Calculated properties

Calculations on GdNi4In (F-43m) with PBEsol+DMFT yield a coefficient of the T-linear term in the electronic heat capacity of 13.404 mJ/(mol K²).
With PBEsol+DMFT, we obtain for HfNb2N (Cmc2_1) a coefficient of the T-linear term in the electronic heat capacity of 7.012 mJ/(mol K²).
Calculations on D019 MoCo3 (biaxial ε∥ = +1%, (0001) plane) with PBEsol+DMFT yield a coefficient of the T-linear term in the electronic heat capacity of 16.640 mJ/(mol K²).
Calculations on CoReSe4 (Cmmm) with PBEsol+DMFT yield a coefficient of the T-linear term in the electronic heat capacity of 16.302 mJ/(mol K²).
Calculations on TiAl4 (I4/m) with PBEsol+DMFT yield a coefficient of the T-linear term in the electronic heat capacity of 9.555 mJ/(mol K²).
With PBEsol+DMFT, we obtain for Fe3Sn4 (C2/m) (at 3 GPa) a coefficient of the T-linear term in the electronic heat capacity of 88.76 mJ/(mol K²).
Calculations on MnB4 (Pnnm) (+1% biaxial strain in the (100) plane) with PBEsol+DMFT yield a coefficient of the T-linear term in the electronic heat capacity of 10.235 mJ/(mol K²).
Experimentally, unstrained Ti (P63/mmc) has a Sommerfeld coefficient of 3.35 mJ/(mol K²) (normal state, low-temperature heat capacity). Calculations on α-Ti (P63/mmc) (+0.5% biaxial strain in the (10-10) plane) with PBEsol+DMFT yield a coefficient of the T-linear term in the electronic heat capacity of 2.617 mJ/(mol K²).
Calculations on YCu2O4 (I41/a) (+3% biaxial strain in the (001) plane) with PBEsol+DMFT yield a coefficient of the T-linear term in the electronic heat capacity of 18.088 mJ/(mol K²).
Calculations on Hf4RhIn (P4/mmm) (biaxial ε∥ = -2.4%, (001) plane) with PBEsol+DMFT yield a coefficient of the T-linear term in the electronic heat capacity of 11.052 mJ/(mol K²).
With PBEsol+DMFT, we obtain for Ta4CrMn (P4/mmm) a coefficient of the T-linear term in the electronic heat capacity of 12.756 mJ/(mol K²).
With PBEsol+DMFT, we obtain for Rh8Pd (I4/mmm) a coefficient of the T-linear term in the electronic heat capacity of 36.117 mJ/(mol K²).
With PBEsol+DMFT, we obtain for Zr4Ti4Si3Ge (I4mm) a coefficient of the T-linear term in the electronic heat capacity of 33.13 mJ/(mol K²).
Calculations on Ni6HfAl (P-6m2) with PBEsol+DMFT yield a coefficient of the T-linear term in the electronic heat capacity of 10.896 mJ/(mol K²).
Experiment gives NiSi (Pnma) a Sommerfeld coefficient of 1.73 mJ/(mol K²). With PBEsol+DMFT, we obtain for NiSi (Pmmn) a coefficient of the T-linear term in the electronic heat capacity of 1.364 mJ/(mol K²).
With PBEsol+DMFT, we obtain for the (110) surface of MgTaNi2 (P4/mmm) (4.3 Å film) a coefficient of the T-linear term in the electronic heat capacity of 7.412 mJ/(mol K²).
With PBEsol+DMFT, we obtain for Y3Ru2Cd (P4/mmm) (remark: doubtful: the k-mesh, or the interpolation on it, may be too coarse) a coefficient of the T-linear term in the electronic heat capacity of 9.840 mJ/(mol K²).
With PBEsol+DMFT, we obtain for Ti3Pt3Ge2Si (P-62m) a coefficient of the T-linear term in the electronic heat capacity of 12.294 mJ/(mol K²).
Calculations on ordered Mo0.375W0.625 (Im-3m) with PBEsol+DMFT yield a coefficient of the T-linear term in the electronic heat capacity of 1.265 mJ/(mol K²).
Calculations on Nb4W2CoNi (R-3m) with PBEsol+DMFT yield a coefficient of the T-linear term in the electronic heat capacity of 30.136 mJ/(mol K²).
With PBEsol+DMFT, we obtain for Ta2W9Mo (P-3m1) a coefficient of the T-linear term in the electronic heat capacity of 9.11 mJ/(mol K²).
Calculations on V3Si2C2N3 (R3m) with PBEsol+DMFT yield a coefficient of the T-linear term in the electronic heat capacity of 27.84 mJ/(mol K²).
Calculations on α-RuI3 (R-3) with PBEsol+DMFT yield a coefficient of the T-linear term in the electronic heat capacity of 22.380 mJ/(mol K²).
With PBEsol+DMFT, we obtain for WMoIr2Co4 (Amm2) (biaxial ε∥ = +0.5%, (001) plane) a coefficient of the T-linear term in the electronic heat capacity of 28.808 mJ/(mol K²).